Compound, Symmetry, Case, Theory, Remark, Result, measured
Co4MnSe8, F-43m, at 300 K, DFT-r2SCAN, -, frequency below which heat is carried in 100 nm grains (50%) 53 cm-1; frequency below which heat is carried in 100 nm grains (90%) 118 cm-1, -
Cs4CrS4, I-42m, -, DFT-PBEsol, -, hole mass (harmonic mean over directions) 2.166 m_e; largest spin moment on one atom 1.851 μB; magnetocrystalline anisotropy (positive for an easy axis) 0.003 meV/atom; magnetocrystalline anisotropy per volume (positive for an easy axis) 0.014 MJ/m³; orbital moment of the most magnetic element -0.045 μB, -
Ba2SbAs, Cmcm, -, DFT-HSE06, -, calculated band gap 0.0 eV, -
siderite (FeCO3), R-3c, -, HSE06+D3, D3 may have made this false, isotropic shear modulus 47.8 GPa; isotropic Young's modulus 127 GPa; isotropic Poisson's ratio 0.333; elastic constant C11 235 GPa; elastic constant C12 124 GPa; elastic constant C13 83.2 GPa, "shear modulus = 51 GPa (siderite, isotropic polycrystal average), Poisson's ratio = 0.32 (siderite, isotropic polycrystal average), C11 = 229 GPa (by Brillouin spectroscopy), C12 = 112 GPa (by Brillouin spectroscopy), C13 = 75 GPa (by Brillouin spectroscopy); FeCO3 (siderite, R-3c): Young's modulus = 125 GPa (film, 298 K, average, polycrystalline corrosion scale grown on carbon steel, Vickers micro-indentation)"
HgO (mercuric oxide), R3m, on the lattice of CdO, DFT-r2SCAN, -, density of states within about 0.2 eV of the Fermi level 0.083 states/eV per atom, -
Sc6CrSb2, P-62m, -, r2SCAN + SOC, -, spin magnetisation 0.06 T, -
"zinc-blende AlSb(100) grown on cubic InAs(100), lattice match 3", -, -, r2SCAN+rVV10, -, shortest distance across 2.48 Å, -
LaZrNi2Ge2, P-3m1, "(10-11) facet, terminated by half a plane of Zr over Ni", DFT-r2SCAN, -, surface energy 1.6 J/m2, -
VSiSb, P4/nmm, -, DFT-r2SCAN, -, formation energy -0.3 eV/atom, -
Ca2Mn2Si2C, I4/mmm, -, r2SCAN+rVV10, -, absorption of a small sphere in water (400 to 700 nm) 17 μm²/μm³; absorption of a small sphere in water (700 to 1350 nm) 6.7 μm²/μm³, -
ScGaMoO6, P4_2nm, -, DFT-r2SCAN, -, mean Bader charge (Sc) 2.14 e; mean Bader charge (Ga) 2.05 e; mean Bader charge (Mo) 2.92 e; mean Bader charge (O) -1.19 e, -
Sc5Au4Sn, P4/mmm, -, DFT-r2SCAN, -, net spin moment (with spin-orbit coupling) 0.29 μB per formula unit, -
YRh4ZnGa2, P4/mmm, -, DFT-r2SCAN, -, elastic constant (C11) 269 GPa; elastic constant (C12) 119 GPa; elastic constant (C13) 132 GPa; elastic constant (C33) 265 GPa; elastic constant (C44) 69.1 GPa; elastic constant (C66) 84.2 GPa, -
monoclinic HfO2, P21/c, C on O's site next to a vacancy of O, DFT-r2SCAN, at or just beyond a band edge in HSE06, transition level above valence band (-2/-3) 4.98 eV, -
Y2NiRhAl, Imm2, -, DFT-r2SCAN, -, interband ε2 (3 eV) 13; interband ε2 (5 eV) 5.9, -
CaMg(AsO4)F, C2/c, point defect S_{F}, r2SCAN with HSE06 band edges, further charges may be stable, transition level above valence band (+3/+1) 2.28 eV; transition level below conduction band (+3/+1) 4.04 eV; transition level above valence band (+1/0) 2.95 eV; transition level below conduction band (+1/0) 3.37 eV; transition level above valence band (0/-1) 3.97 eV; transition level below conduction band (0/-1) 2.34 eV, -